Computed values

- TiRh<sub>2</sub>Zn in P4/mmm, tetragonal: r2SCAN CIELAB lightness L* 80, a* coordinate in CIELAB color space 0.00, b* -5, C* (CIELAB color) 5
- HgCd<sub>2</sub>S<sub>3</sub> in Cc, monoclinic, T = 300 K: r²SCAN+rVV10 cutoff frequency for 50% of the phonon heat transport in 100 nm grains 48 cm⁻¹, cutoff frequency for 90% of the phonon heat transport in 100 nm grains 111 cm⁻¹
- Ca4CdCuO6 in C2/m: r2SCAN density 4.502 g cm⁻³, avg. NN distance r<sub>NN</sub> 2.087 Å, unit cell dimension a 5.099 Å, cell parameter along the b axis 12.58 Å, unit-cell parameter c 5.068 Å, lattice parameter β (conventional cell) 101.3 degrees
- Tl2Ce2MnS6 in C2/m: r²SCAN+rVV10 shifted to the HSE06 gap index of refraction for b-polarized light (589 nm) 2.55, RI at 589 nm (vibration direction 28° from a) 2.71, refractive index (589 nm, 11° from c) 2.96
- CoNi<sub>2</sub>Sn<sub>4</sub> in R-3m, rhombohedral, Al dopant on a Ni site (Al<sub>Ni</sub>), x_Al = 25%: HISS electronic DOS in a window of about ±0.4 eV centered on the Fermi energy 0.340 states/eV per atom
- amorphous B<sub>15</sub>C<sub>39</sub>H<sub>46</sub> (2.179 g/cm3): r²SCAN+rVV10 (remark: a learned potential made the glass) Young's modulus 257 GPa, average atomic coordination 4.03, mean bond length 1.559 Å, formation energy E<sub>f</sub> 0.216 eV atom⁻¹, pressure 26 GPa
- BaNb<sub>4</sub>O<sub>11</sub> in P6<sub>3</sub>22, hexagonal, free carriers (electrons): r²SCAN + spin-orbit coupling S at carrier concentration 1e+18 cm⁻³ and T = 900 K -800 uV/K, S at carrier concentration 1e+19 cm⁻³ and T = 900 K -601 uV/K, S at carrier concentration 1e+20 cm⁻³ and T = 900 K -403 uV/K, S at carrier concentration 1e+21 cm⁻³ and T = 900 K -208 uV/K
- LiCoRuF6 in P-31c: r²SCAN+U energy above hull (E<sub>hull</sub>) 34 meV/atom, density 4.76 g cm⁻³
- ZnInGaBr<sub>4</sub> in P2<sub>1</sub>/m, monoclinic: r²SCAN+rVV10 nearest-neighbour bond length d(Zn–Br) 2.40 Å, nearest-neighbour bond length d(Ga–Br) 3.02 Å, nearest-neighbour bond length d(In–Br) 3.27 Å
- Ag<sub>3</sub>TeSe<sub>3</sub>Cl in R3m, rhombohedral: r²SCAN+rVV10 shifted to the HSE06 gap refractive index at 589 nm (E ⊥ c) 3.35, refractive index at 589 nm for light polarized along c 2.70
- KIO<sub>2</sub>F<sub>2</sub> in Pca2<sub>1</sub>, orthorhombic: r2SCAN atomic volume 17.5 Å^3/atom [lab value: volume 17.53 Å³/atom (diffraction)]
- GaAs, Zn dopant on a Ga site paired with a Ga monovacancy (Zn<sub>Ga</sub>–V<sub>Ga</sub>): HSE06 (remark: Zn_Ga–v_Ga can rearrange into a lower defect; another spin is within 0.1 eV) total magnetic moment in charge state -2 0 μ_B
- MgCo5Ga4 in P4/mmm: r2SCAN atomic volume 12.1 Å^3/atom
- C<sub>2</sub>H<sub>5</sub>NaO<sub>6</sub>P<sub>2</sub>Zn in P2<sub>1</sub>/c, monoclinic: r²SCAN+rVV10 effective hole mass parallel to b 2.1 mₑ, m<sub>h</sub> at 19° to [100] 3.6 mₑ, m<sub>h</sub> at 19° to the (001) plane normal 15 mₑ
- NaIn2Br3 in Immm: r2SCAN min. optical phonon freq. at Γ (imag. as negative) -27.40 cm⁻¹, mean clamped-ion dielectric constant 4.771, isotropically averaged refractive index n(λ → ∞) 2.184
- (110)-oriented Ti<sub>3</sub>Rh<sub>2</sub>Pd surface in P4/mmm, tetragonal, film 4.1 angstroms in thickness: PBEsol electronic DOS in a window of about ±0.2 eV centered on the Fermi energy 1.205 states/eV per atom
- Ag<sub>2</sub>CdSnTe<sub>3</sub>S in Cm, monoclinic, p-type conduction: r²SCAN + spin-orbit coupling (remark: The undoped crystal's own electrons and holes change the coefficient by 10 μV/K or more up to 10¹⁸ per cm³ at 300 K, up to 10¹⁹ at 600 K and up to 10²⁰ at 900 K, and the second set's often at heavier doping and lower temperature too. Those values, of which some even have their sign reversed, hang on the gap, and on giving electrons and holes the same relaxation time. r2SCAN usually makes a gap too narrow. HSE06 gives these bands a gap of 0.57 eV) S at carrier concentration 1e+18 cm⁻³ and T = 900 K -73 uV/K, S at carrier concentration 1e+19 cm⁻³ and T = 900 K 55 uV/K, S at carrier concentration 1e+20 cm⁻³ and T = 900 K 260 uV/K, S at carrier concentration 1e+21 cm⁻³ and T = 900 K 125 uV/K
- VFeCoZn in F-43m: r2SCAN nearest-neighbour bond length d(Fe–Zn) 2.49 Å, nearest-neighbour bond length d(V–Co) 2.49 Å, nearest-neighbour bond length d(V–Fe) 2.49 Å
- Mg<sub>8</sub>ZnIn<sub>2</sub> in Immm, orthorhombic: r2SCAN EFG tensor eigenvalue V<sub>zz</sub> for Zn -2.13 ×10²¹ V/m², (V<sub>xx</sub> − V<sub>yy</sub>)/V<sub>zz</sub> at the Zn site 0.53, Zn quadrupolar coupling magnitude 6.30 MHz, maximum zinc nuclear quadrupole resonance (NQR) frequency 1.80 MHz, EFG tensor eigenvalue V<sub>zz</sub> for In -2.33 ×10²¹ V/m², (V<sub>xx</sub> − V<sub>yy</sub>)/V<sub>zz</sub> at the In site 0.59
- CsK<sub>2</sub>Cu<sub>3</sub>As<sub>2</sub> in R-3m, rhombohedral: HSE06 calculated direct band gap 1.92 eV, calculated fundamental gap including spin–orbit effects 1.80 eV
- CaLa<sub>3</sub>Si<sub>8</sub> in P-4m2, tetragonal: r2SCAN C<sub>abs</sub>/V of a small sphere in water (400–700 nm) 17 μm²/μm³, C<sub>abs</sub>/V of a small sphere in water (700–1350 nm) 5.7 μm²/μm³
- Sr<sub>6</sub>Ag<sub>2</sub>NS in P2<sub>1</sub>/c, monoclinic: HSE06 calculated band-gap energy 0.00 eV
- Ca<sub>2</sub>MgAu<sub>3</sub>Al<sub>4</sub> in P-4m2, tetragonal: r2SCAN unscreened Drude plasma energy 5.76 eV, minimum unscreened ħω_p over polarizations 4.99 eV, energy of the lowest-lying plasmon 12.69 eV, plasmonic quality factor −ε<sub>1</sub>/ε<sub>2</sub> at 633 nm 1.0, fraction of incident sunlight absorbed by an opaque specimen 31 %, T<sub>lum</sub> (film thickness 10 nm) 41 %
- Cs<sub>6</sub>K<sub>7</sub> in P6<sub>3</sub>/mmc, hexagonal: r2SCAN ΔH<sub>f</sub> 0.00 eV atom⁻¹